formula, symmetry, expt., functional, mean atomic volume [Å³ per atom]
chalcopyrite GaAgSe2, I-42d, volume = 24.26 Å³/atom (diffraction), DFT-r2SCAN, 24.9
Mg3CdS4, P-43m, -, DFT-PBEsol, 23.1
KNp(SO4)2, P-1, "volume = 13.09 Å³/atom (100 K, diffraction)", DFT-r2SCAN, 13.3
orthorhombic ordered Ge0.75Si0.25, Pmma, -, DFT (LDA), 21.2